Simulation summary

Formula, Space group, measured, Functional, Remark, Pugh's ductility index (B/G), Longitudinal elastic wave velocity (vl) [km/s], Shear sound velocity [km/s], Mean acoustic wave velocity [km/s], θD [K], "κL,min [W/mK]"
rhombohedral NbSeS, "R3m, rhombohedral", "NbSeS (alloy, P63/mmc): Debye temperature 236 K (calorimetric, T^3 term of the normal-state low-temperature heat capacity)", r2SCAN+rVV10, -, 1.59, 4.07, 2.38, 2.64, 285, 0.65
monoclinic Bi4Pt3, "C2/m, monoclinic", -, r2SCAN+rVV10, "metallic, and in good metals electrons carry most of the heat", 3.05, 3.06, 1.46, 1.64, 168, 0.39
CuSeO3, C2/m, -, r2SCAN+rVV10, -, 1.96, 3.61, 1.99, 2.22, 275, 0.74
tetragonal Ir3MoHf4, "I4/mmm, tetragonal", -, r²SCAN, "metallic, and in good metals electrons carry most of the heat", 2.35, 4.48, 2.34, 2.61, 300, 0.76
monoclinic tripotassium sodium diselenate, -, -, r²SCAN, -, 1.63, 4.38, 2.55, 2.83, 335, 0.84
cubic InAg4La, "F-43m, cubic", -, r²SCAN, -, 2.45, 3.78, 1.94, 2.17, 234, 0.56
Hf6InN, R-3, -, r²SCAN, "metallic, and in good metals electrons carry most of the heat", 2.15, 4.09, 2.19, 2.45, 270, 0.65
trigonal Zn2Au2CaBa, "P-3m1, trigonal", -, r²SCAN, "metallic, and in good metals electrons carry most of the heat", 4.09, 2.91, 1.25, 1.41, 144, 0.36
monoclinic Pd4SrBa8, "C2/m, monoclinic", -, r²SCAN, "metallic, and in good metals electrons carry most of the heat", 2.14, 2.40, 1.29, 1.44, 119, 0.21
MoCo2Ir, Amm2, -, r²SCAN, "metallic, and in good metals electrons carry most of the heat", 1.87, 5.81, 3.25, 3.61, 461, 1.3
trigonal In7HfMg4, "P-3m1, trigonal", -, r²SCAN, "metallic, and in good metals electrons carry most of the heat", 2.86, 3.52, 1.72, 1.93, 201, 0.47
tetragonal CoFeGe4, "I4/mcm, tetragonal", -, r²SCAN, "metallic, and in good metals electrons carry most of the heat", 1.94, 5.04, 2.79, 3.10, 380, 1.0
hexagonal Ga9Co2Ca, "P6/mmm, hexagonal", -, r²SCAN, "metallic, and in good metals electrons carry most of the heat", 1.79, 4.88, 2.76, 3.07, 357, 0.88
monoclinic Cd2K2O3, "P2_1/c, monoclinic", -, r²SCAN, -, 3.02, 4.13, 1.98, 2.23, 252, 0.65
Sc2Fe3Ga, R-3m, -, r²SCAN, "metallic, and in good metals electrons carry most of the heat", 1.53, 5.82, 3.44, 3.81, 458, 1.2
tetragonal AuCu3Ca2Ge4, "P-4m2, tetragonal", -, r²SCAN, "metallic, and in good metals electrons carry most of the heat", 3.03, 4.23, 2.03, 2.28, 259, 0.67
ScZnGa, P-6m2, -, r²SCAN, "metallic, and in good metals electrons carry most of the heat", 1.32, 5.63, 3.45, 3.81, 439, 1.0
tetragonal AgTh2, "I4/mcm, tetragonal", -, r²SCAN, "metallic, and in good metals electrons carry most of the heat", 2.95, 3.09, 1.50, 1.68, 165, 0.37
orthorhombic Zn4AuCu2Pt, "Pmm2, orthorhombic", -, r²SCAN, "metallic, and in good metals electrons carry most of the heat", 3.88, 4.08, 1.79, 2.02, 251, 0.74
orthorhombic Ga3Ir2Ca, "Cmcm, orthorhombic", -, r²SCAN, "metallic, and in good metals electrons carry most of the heat", 2.25, 4.15, 2.19, 2.45, 279, 0.70
tetragonal Al2Cu2PtPdZr2, "P-4m2, tetragonal", -, r²SCAN, "metallic, and in good metals electrons carry most of the heat", 4.85, 4.82, 1.94, 2.20, 260, 0.77
monoclinic AlCuSrTe3, "P2_1/m, monoclinic", -, r2SCAN+rVV10, -, 1.75, 3.72, 2.12, 2.35, 232, 0.49
Zr3MnRh2, P4/mmm, -, r²SCAN, "metallic, and in good metals electrons carry most of the heat", 3.16, 4.77, 2.25, 2.53, 288, 0.75
cubic SnTaFe2, "Fm-3m, cubic", -, r²SCAN, "metallic, and in good metals electrons carry most of the heat", 1.70, 5.07, 2.91, 3.23, 393, 1.0
AlZrSbO6, P42nm, -, r²SCAN, -, 1.89, 8.11, 4.52, 5.03, 671, 1.9
monoclinic Al4Au2Hf3, "C2/m, monoclinic", -, r²SCAN, "metallic, and in good metals electrons carry most of the heat", 1.86, 4.69, 2.62, 2.92, 333, 0.81
monoclinic Al4Cu2La3, "C2/m, monoclinic", -, r²SCAN, "metallic, and in good metals electrons carry most of the heat", 2.43, 4.22, 2.18, 2.44, 255, 0.59
cubic Cd13K, "Fm-3c, cubic", -, r²SCAN, "metallic, and in good metals electrons carry most of the heat", 1.64, 3.46, 2.01, 2.23, 231, 0.50